Computed values

Within PBE, NaCl-type barium sulfide (-2% (001) biaxial strain) (remark: doubtful) is found to have a conduction-band effective mass of 0.43 mₑ.
As measured, TiSi (Pnma) has a Young's modulus of 264 GPa (polycrystal, nanoindentation at 50 mN). B27 titanium monosilicide was studied in r2SCAN, where its shear modulus equals 106 GPa and its E equals 259 GPa.
Ni9O10 (No. 2) was studied in r²SCAN+U, where its ρ_calc equals 6.35 g/cc.
In experiments on unstrained TiN (Fm-3m), the volume is 9.51 Å³/atom (diffraction). Within SevenNet-0 (machine-learned potential), rock salt titanium nitride (uniaxially strained by -1.2% along [110]) is found to have a volume per atom of 9.6 Å^3/atom.
Within GFN1-xTB (tight binding), BeTe (F-43m) (+0.8% biaxial strain in the (001) plane) is found to have a volume per atom of 21.6 Å^3/atom.
Within r²SCAN+SOC, Heusler AlCu2Zr (No. 225) is found to have a near-Fermi-level density of states (DOS, window half-width ≈ 0.2 eV) of 0.292 states/eV per atom and an avg. Fermi velocity vF of 7.695 10⁵ m/s.
In the lab, YCu (Pm-3m) shows a formation enthalpy of -39 kJ/mol. YCu (Pm-3m) was studied in the RPA on formation and cohesion (on PBEsol's orbitals), where its ACFDT-RPA formation energy equals -0.27 eV atom⁻¹ and its RPA cohesive energy equals 3.89 eV atom⁻¹.
Within r²SCAN+rVV10, RuBa2H6 (No. 225) is found to have a largest Brillouin scattering figure of merit n⁷p²/ρv of 158.2 10⁻⁹ m² s/kg, a mean refractive index change per unit pressure of 11.28 10⁻³ per GPa, a max. stress optical coefficient (SOC) of 11.9 per TPa and a maximum acousto-optic figure of merit M2 for longitudinal waves of 9.49 10⁻¹⁵ s³/kg.
ScC2 (No. 191) (cell parameters taken from ScB2) was studied in r2SCAN, where its near-Fermi-level density of states (DOS, window half-width ≈ 0.2 eV) equals 0.464 states/eV per atom and its avg. Fermi velocity vF equals 6.298 10⁵ m/s.
Mo4WTaP6 (No. 25) (-1.6% (010) biaxial strain) was studied in PET-MAD-S 1.6 (machine-learned potential), where its strain energy per atom equals 7.465 meV atom⁻¹ and its ⟨σ∥⟩ (tension positive) equals -5.232 GPa.
Ga3ZnLu3Si2O14 (No. 150) was studied in HSE06, where its net magnetic moment μ equals 0.00 μB per atom.
In experiments on unstrained BaF2 (Fm-3m), the volume is 19.86 Å³/atom (diffraction). cubic barium fluoride (No. 225) (uniaxially strained by +2.4% along [001]) was studied in PBEsol, where its volume per atom equals 19.7 Å^3/atom.
CeZr2O6 (Pca21) was studied in r2SCAN, where its ε∞ equals 5.66, its lowest Γ-point optical vibrational wavenumber equals 67 cm^-1, its maximum zone-center phonon frequency with LO-TO splitting equals 784 cm^-1 and its average frequency of the IR-active modes equals 178 cm^-1.
Li4H3Cl (No. 221) was studied in PBE, where its volume per atom equals 11.5 Å^3/atom.
Experimentally, K2Te (Fm-3m) has a density of 2.52 g/cm³ (fluorite, pycnometric) and a cohesive energy of 2.52 eV per atom (heats of formation). Within r²SCAN+rVV10, antifluorite potassium telluride is found to have a ρ_calc of 2.55 g/cc, a formation energy with respect to competing phases of -159 meV atom⁻¹ and a cohesive energy of the solid of 2.65 eV atom⁻¹.
Within SevenNet-0+D3(BJ) (machine-learned potential), Ga4TeSe2S (No. 156) (P3m1 ordered phase, 25% dissimilar pairs) is found to have a bulk modulus B of 28 GPa.
Within HSE06, Bi8S3 (No. 166) is found to have a theoretical band gap of 0.00 eV.
Within r²SCAN+rVV10, InSiSe3 (No. 148) is found to have a ρ_calc of 5.05 g/cc, a formation energy with respect to competing phases of -53 meV atom⁻¹ and a cohesive energy of the solid of 3.73 eV atom⁻¹.
CoTc6Ge (No. 187) was studied in PBEsol with the coupling to phonons, where its Sommerfeld coefficient equals 27.54 mJ/(mol K²).
Fe2ThSiC (No. 63) was studied in r2SCAN, where its net magnetic moment μ equals 0.00 μB per atom.
Experimentally, Mo (Im-3m) has a product of resistivity and mean free path of 7.7 10⁻¹⁶ Ω m² (film, 295 K, by Fuchs' model, Fuchs-Sondheimer fit of resistivity against thickness). Experimentally, unstrained Mo (Im-3m) has a plasma energy of 7.2 eV (295 K, Drude fit) and a plasma energy of 5.78 eV (from infrared Drude fit, optical). Within PW91, bcc molybdenum (+1.6% (001) biaxial strain) is found to have a near-Fermi-level density of states (DOS, window half-width ≈ 0.2 eV) of 0.660 states/eV per atom, an avg. Fermi velocity vF of 7.535 10⁵ m/s, a direction-averaged Drude plasma frequency of 8.354 eV, an ab-plane unscreened plasma frequency of 8.311 eV, a free-carrier plasma energy in the c direction of 8.440 eV and a product of resistivity and electron mean free path, averaged over directions of 6.178 10⁻¹⁶ Ω m².
Within PET-OMAD-S (machine-learned potential), MgSiS3 (R-3) is found to have a volume per atom of 17.6 Å^3/atom.
Hf2N2S (P-3m1) (at 6 GPa) was studied in PBEsol, where its a-axis lattice constant equals 3.522 angstrom, its lattice parameter c equals 6.260 angstrom, its ρ_calc equals 10.30 g/cc, its average distance from each atom to its closest neighbor equals 2.213 angstrom, its shortest center-to-vertex distance in the S coordination polyhedron equals 2.741 angstrom and its d_max from S to its first coordination shell equals 3.055 angstrom.
As measured, SrHfO3 (perovskite) has a density of 7.74 g/cm³ (from unit-cell volume). cubic perovskite strontium hafnate was studied in r2SCAN, where its ρ_calc equals 7.47 g/cc, its formation energy with respect to competing phases equals 39 meV atom⁻¹ and its cohesive energy of the solid equals 6.95 eV atom⁻¹.
Within PBEsol, NbSiC2 (No. 160) is found to have a product of resistivity and electron mean free path, averaged over directions of 13.85 10⁻¹⁶ Ω m², a ρλ perpendicular to the c-axis of 14.76 10⁻¹⁶ Ω m², a c-axis resistivity–mean free path product of 12.33 10⁻¹⁶ Ω m², a Poisson's ratio (Voigt–Reuss–Hill average) of 0.328, a longitudinal sound speed in the polycrystalline material of 7.845 km/s and a transverse sound velocity vt of the polycrystalline aggregate of 3.973 km/s.
Within r²SCAN+rVV10, PdCaF6 (No. 148) is found to have a net magnetic moment μ of 0.00 μB per atom.
Within r²SCAN+rVV10, KInO2 (R-3m) is found to have a ΔEf of -1.88 eV atom⁻¹.
HfThTe4I4 (No. 5) was studied in r²SCAN+rVV10, where its volume per atom equals 37.6 Å^3/atom.
Within r2SCAN, ZrLiAs2 (No. 129) is found to have a bulk modulus B of 85 GPa.
Mo3Ba2As3 (No. 187) was studied in r²SCAN+rVV10, where its ΔEf equals -0.80 eV atom⁻¹.
Within r²SCAN+D3, YSeCl (No. 62) is found to have a volume per atom of 22.0 Å^3/atom.
VOF2·H2O (Imm2) was studied in r²SCAN+rVV10, where its max. atomic moment equals 0.71 Bohr magnetons, its saturation magnetization equals 0.00 T and its E(lowest non-FM order) − E(FM) equals -30 meV per magnetic atom.